Calculated properties

Mg4RuIrSi2 (P-6m2) by DFT-r2SCAN (remark: metallic, and in good metals electrons carry most of the heat) → bulk-to-shear modulus ratio 1.67, longitudinal wave velocity 5.86 km/s, transverse acoustic velocity 3.38 km/s, average elastic wave velocity vm 3.75 km/s, Debye temperature 437 K, κL,min 1.1 W/m·K
PtAuTeO6 (C2/c) by DFT-r2SCAN → bulk-to-shear modulus ratio 2.83, longitudinal wave velocity 4.42 km/s, transverse acoustic velocity 2.17 km/s, average elastic wave velocity vm 2.43 km/s, Debye temperature 310 K, κL,min 0.89 W/m·K
CuMgSnS4 (Imma) by DFT-r2SCAN → bulk-to-shear modulus ratio 2.74, longitudinal wave velocity 5.23 km/s, transverse acoustic velocity 2.59 km/s, average elastic wave velocity vm 2.91 km/s, Debye temperature 320 K, κL,min 0.79 W/m·K
Hf10C9 (C2/c) by DFT-r2SCAN (remark: metallic, and in good metals electrons carry most of the heat) → bulk-to-shear modulus ratio 1.25, longitudinal wave velocity 6.06 km/s, transverse acoustic velocity 3.77 km/s, average elastic wave velocity vm 4.15 km/s, Debye temperature 523 K, κL,min 1.4 W/m·K
Pd2ZrSi (Cmcm) by DFT-r2SCAN (remark: metallic, and in good metals electrons carry most of the heat) → bulk-to-shear modulus ratio 2.50, longitudinal wave velocity 5.65 km/s, transverse acoustic velocity 2.89 km/s, average elastic wave velocity vm 3.23 km/s, Debye temperature 382 K, κL,min 1.0 W/m·K
MoPd6Cu (P4/mmm) by DFT-r2SCAN (remark: metallic, and in good metals electrons carry most of the heat) → bulk-to-shear modulus ratio 2.56, longitudinal wave velocity 5.17 km/s, transverse acoustic velocity 2.62 km/s, average elastic wave velocity vm 2.94 km/s, Debye temperature 358 K, κL,min 0.97 W/m·K
α-zinc metaphosphate (C2/c) by DFT-r2SCAN → bulk-to-shear modulus ratio 1.91, longitudinal wave velocity 6.37 km/s, transverse acoustic velocity 3.54 km/s, average elastic wave velocity vm 3.94 km/s, Debye temperature 522 K, κL,min 1.5 W/m·K
ilmenite-type LiAsO3 (R-3) by DFT-r2SCAN → bulk-to-shear modulus ratio 1.97, longitudinal wave velocity 6.22 km/s, transverse acoustic velocity 3.42 km/s, average elastic wave velocity vm 3.82 km/s, Debye temperature 537 K, κL,min 1.6 W/m·K
AgCu2SbSe4 (I-42m) by DFT-r2SCAN → bulk-to-shear modulus ratio 3.14, longitudinal wave velocity 3.81 km/s, transverse acoustic velocity 1.80 km/s, average elastic wave velocity vm 2.03 km/s, Debye temperature 209 K, κL,min 0.49 W/m·K
Mn3IrSi (P213) by DFT-r2SCAN (remark: metallic, and in good metals electrons carry most of the heat) → bulk-to-shear modulus ratio 1.84, longitudinal wave velocity 5.24 km/s, transverse acoustic velocity 2.94 km/s, average elastic wave velocity vm 3.28 km/s, Debye temperature 406 K, κL,min 1.1 W/m·K; vs measured: Debye temperature 450 K (polycrystal, calorimetric, low-temperature heat capacity)
Ca2Ir2In (Immm) by DFT-r2SCAN (remark: metallic, and in good metals electrons carry most of the heat) → bulk-to-shear modulus ratio 2.27, longitudinal wave velocity 4.05 km/s, transverse acoustic velocity 2.13 km/s, average elastic wave velocity vm 2.38 km/s, Debye temperature 253 K, κL,min 0.59 W/m·K
C8H9NO3 (P-1) by r2SCAN+rVV10 → bulk-to-shear modulus ratio 2.15, longitudinal wave velocity 4.02 km/s, transverse acoustic velocity 2.15 km/s, average elastic wave velocity vm 2.40 km/s, Debye temperature 350 K, κL,min 1.1 W/m·K
La2Ir4PdAs3 (P-4m2) by DFT-r2SCAN (remark: metallic, and in good metals electrons carry most of the heat) → bulk-to-shear modulus ratio 2.93, longitudinal wave velocity 4.48 km/s, transverse acoustic velocity 2.17 km/s, average elastic wave velocity vm 2.44 km/s, Debye temperature 274 K, κL,min 0.70 W/m·K
Ba5SnBi2 (Pnma) by r2SCAN+rVV10 → bulk-to-shear modulus ratio 1.62, longitudinal wave velocity 2.67 km/s, transverse acoustic velocity 1.55 km/s, average elastic wave velocity vm 1.72 km/s, Debye temperature 145 K, κL,min 0.26 W/m·K
LaPoCl (P4/nmm) by r2SCAN+rVV10 → bulk-to-shear modulus ratio 2.03, longitudinal wave velocity 3.67 km/s, transverse acoustic velocity 2.00 km/s, average elastic wave velocity vm 2.23 km/s, Debye temperature 215 K, κL,min 0.45 W/m·K
InSbTe2 (R-3m) by r2SCAN+rVV10 (remark: metallic, and in good metals electrons carry most of the heat) → bulk-to-shear modulus ratio 1.57, longitudinal wave velocity 3.36 km/s, transverse acoustic velocity 1.97 km/s, average elastic wave velocity vm 2.18 km/s, Debye temperature 206 K, κL,min 0.41 W/m·K